DFT results

When the (100) Pd$_{8}$SbP$_{2}$ surface (C2/m) (t$_{film}$ = 7.1 Å) is calculated with DFT (LDA) (remark: doubtful: it includes the strain energy of another functional's geometry), the surface energy is 1.60 J/m2.
When K$_{2}$BaBi$_{3}$O$_{9}$ (P$\bar{3}$m1) is calculated with DFT (r2SCAN), the root-mean-square Fermi velocity is 11.25 10⁵ m/s, the plasma frequency along a is 3.52 eV, the plasma frequency along b is 3.52 eV and the plasma frequency along c is 3.02 eV.
We ran DFT (r2SCAN) on TiNbMn (Imma) and found that its field gradient Vzz (Ti) is 1.63 ×10²¹ V/m², its field gradient's asymmetry (Ti) is 0.12, its quadrupole coupling size (Ti) is 9.73 MHz, its highest NQR line (Ti) is 2.08 MHz, its field gradient Vzz (Nb) is 7.22 ×10²¹ V/m² and its field gradient's asymmetry (Nb) is 0.37.
We ran vdW-DF-C09 on C$_{6}$H$_{8}$N$_{2}$O$_{2}$S (P2$_{1}$/c) and found that its calculated smallest direct gap is 3.092 eV.
When P-6m2 LiPd(10-11) on P63mc ZnO(10-10) is calculated with r²SCAN+rVV10 with HSE06 band edges (remark: this method failed a lab check: a barrier's change between two metals on one substrate), the electron barrier is -0.02 eV and the hole barrier is 2.54 eV.
We ran r²SCAN+rVV10 on C$_{24}$H$_{28}$EuLiN$_{8}$S$_{4}$ (C2) and found that its nearest neighbours (C–H) is 1.08 Å, its nearest neighbours (C–N) is 1.34 Å, its nearest neighbours (C–S) is 1.72 Å, its nearest neighbours (Li–N) is 2.26 Å and its nearest neighbours (Eu–N) is 2.62 Å.
We ran a dielectric-dependent hybrid + SOC on the interface of Na0.5K0.5TaO3 with SrTiO3 (substrate: Na0.5K0.5TaO3(001)) (remark: this method failed a lab check: barrier for electrons) and found that its electron barrier from the first layer into the second is -0.030 eV.
We ran DFT (r2SCAN) on La$_{2}$Ir$_{2}$CuSi$_{3}$ (Amm2) and found that its states at the Fermi level per eV per atom of its element (La 5d) is 0.93, its states at the Fermi level per eV per atom of its element (La 4f) is 0.083, its states at the Fermi level per eV per atom of its element (Ir 5d) is 0.22, its states at the Fermi level per eV per atom of its element (Cu 3d) is 0.085 and its states at the Fermi level per eV per atom of its element (Si 3p) is 0.21.
We ran r²SCAN + SOC on hexagonal barium titanium selenide (remark: The undoped crystal's own electrons and holes change the coefficient by 10 μV/K or more up to 10²¹ per cm³ at 300 K, up to 10²¹ at 600 K and up to 10²¹ at 900 K, and the second set's often at heavier doping and lower temperature too. Those values, of which some even have their sign reversed, hang on the overlap, and on giving electrons and holes the same relaxation time. r2SCAN can close a real gap. HSE06 gives these bands no gap) and found that its undoped Seebeck coefficient with scattering by density of states (300 K) is -28 μV/K, its undoped Seebeck coefficient with scattering by density of states (600 K) is -42 μV/K and its undoped Seebeck coefficient with scattering by density of states (900 K) is -45 μV/K.
We ran DFT (r2SCAN) on a sheet of stannic sulfide and found that its lattice constant a is 3.670 Å, its mean distance to the nearest neighbour is 2.574 Å, its height between the outermost atoms is 2.925 Å, its shortest distance from S to its first shell of neighbours is 2.574 Å and its longest distance from S to its first shell of neighbours is 2.574 Å.
We ran DFT (r2SCAN) on BaCuAs$_{2}$ (Fmm2) and found that its resistivity times mean free path along worst axis is 92.2 ×10⁻¹⁶ Ω m².
When AlBN$_{2}$ (Pmc2$_{1}$) ((100)-plane biaxial strain: -1.2%) is calculated with DFT (r2SCAN), the lattice constant a is 2.842 Å, the lattice constant b is 4.943 Å, the lattice constant c is 4.500 Å, the density is 3.458 g/cm³, the mean distance to the nearest neighbour is 1.649 Å and the shortest distance from B to its first shell of neighbours is 1.543 Å.
We ran DFT (r2SCAN) on Sc$_{4}$AuC$_{2}$S (P$\bar{6}$m2) (remark: metallic, and in good metals electrons carry most of the heat) and found that its bulk over shear modulus is 1.87, its longitudinal sound speed is 6.09 km/s, its transverse sound speed is 3.40 km/s, its mean sound speed is 3.79 km/s, its Debye temperature is 447 K and its minimum lattice thermal conductivity is 1.1 W/(m K).
We ran hybrid DFT (HSE06) on IrPtCu2Al4 (P3m1) and found that its calculated band gap is 0.00 eV.
When pyrite-type platinum diphosphide is calculated with DFT (r2SCAN), the volume is 15.6 Å³/atom. In experiments on it, the volume is 15.40 Å³/atom (diffraction).
When V5CrFe4 (P4/mmm) is calculated with DFT (PBEsol) (remark: doubtful: the run may have ended in a false, metastable or unconverged electronic or spin state), the magnetic moment is 0.15 μB/atom.
When Sr$_{3}$Ca$_{12}$Al (P4/mmm) is calculated with DFT (r2SCAN), the reflectance (450 nm) is 56 %, the reflectance (550 nm) is 72 %, the reflectance (633 nm) is 75 % and the reflectance (650 nm) is 74 %.
When the (111) Ca$_{2}$Pd$_{2}$In surface (C2/c) is calculated with DFT (r2SCAN), the surface energy is 0.97 J/m2.
When CeAuSb$_{2}$ (P4/nmm) is calculated with r²SCAN+rVV10, the density is 9.67 g/cm³, the energy above competing phases is 25 meV/atom, the cohesive energy is 4.23 eV/atom and the states at Fermi level is 0.77 per eV per atom.
We ran hybrid DFT (HSE06) on Bi2O2(SO3) (Pc) and found that its calculated band gap is 4.00 eV.
When BaAuZn$_{2}$Sn (I4mm) is calculated with DFT (r2SCAN) (remark: metallic, and in good metals electrons carry most of the heat), the bulk over shear modulus is 2.32, the longitudinal sound speed is 3.40 km/s, the transverse sound speed is 1.78 km/s, the mean sound speed is 1.99 km/s, the Debye temperature is 205 K and the minimum lattice thermal conductivity is 0.46 W/(m K).
We ran r²SCAN+U on Ni2AlO2(BO3) (Pbam) and found that its formation energy is -2.27 eV/atom.
We ran DFT (r2SCAN) on CsAsTeO$_{6}$ (P312) and found that its quadrupole coupling size (O) is 7.30 MHz and its highest NQR line (O) is 1.95 MHz.
When SrMg$_{3}$Ir (Pm$\bar{3}$m) is calculated with DFT (r2SCAN), the mean Bader charge (Sr) is 1.30 e, the mean Bader charge (Mg) is 1.25 e and the mean Bader charge (Ir) is -5.06 e.
We ran r²SCAN+rVV10 with HSE06 band edges on a Se monovacancy (VSe) in TlCuThSe$_{3}$ (Cmcm) (Wyckoff position 8f (0, 0.37, 0.57), at the chemical potential limit most favorable to the defect) (remark: further charges may be stable) and found that its formation energy with Fermi level at valence band top (charge +2) is 0.84 eV, its formation energy with Fermi level at valence band top (charge +1) is 1.80 eV, its formation energy with Fermi level at valence band top (charge 0) is 2.98 eV, its formation energy with Fermi level at valence band top (charge -1) is 5.08 eV, its formation energy with Fermi level at valence band top (charge -2) is 7.06 eV and its formation energy with Fermi level at valence band top (charge -3) is 9.45 eV.
When LaY5In6 (Immm) is calculated with DFT (r2SCAN), the elastic constant (C11) is 108 GPa, the elastic constant (C12) is 53.7 GPa, the elastic constant (C13) is 16.6 GPa, the elastic constant (C22) is 70.2 GPa, the elastic constant (C23) is 53.2 GPa and the elastic constant (C33) is 107 GPa.
We ran DFT (r2SCAN) on YAg$_{2}$Zn$_{4}$ (I4/mmm) and found that its colour CIELAB (L*) is 80, its colour CIELAB (a*) is 0.00, its colour CIELAB (b*) is 1 and its colour CIELAB (C*) is 1.
When HfTa$_{3}$Co$_{2}$ (Fmm2) is calculated with DFT (r2SCAN), the unscreened plasma energy of free electrons is 2.83 eV, the least unscreened plasma energy over polarisations is 2.74 eV, the lowest plasmon is 19.92 eV, the plasmonic quality −ε1/ε2 at 633 nm is 0.11, the sunlight absorbed by an opaque piece is 37 % and the daylight through a 10 nm film is 18 %.
We ran r²SCAN+rVV10 and r²SCAN on ZnGaAlTeSe$_{3}$ (P1) and found that its largest shear thickness coupling k2 is 0.3 %, its largest clamped film e31f is 0.10 C/m² and its largest harvesting figure is 0.11 GPa.
When SnTiS$_{2}$Se$_{2}$ (P$\bar{1}$) is calculated with r²SCAN+D3(BJ), the volume is 22.7 Å³/atom.
When ScHfTa$_{2}$C$_{4}$ (P2/m) is calculated with DFT (r2SCAN), the elastic constant (C44) is 218 GPa, the elastic constant (C55) is 219 GPa, the elastic constant (C66) is 212 GPa, the elastic constant (C15) is -17.7 GPa, the elastic constant (C25) is 16.0 GPa and the elastic constant (C35) is -1.7 GPa.
When Sc$_{2}$MnGeSi (C2/m) is calculated with r²SCAN + SOC, the magnetic anisotropy constant is 0.089 MJ/m³ and the magnetic anisotropy energy is 0.048 meV per magnetic atom.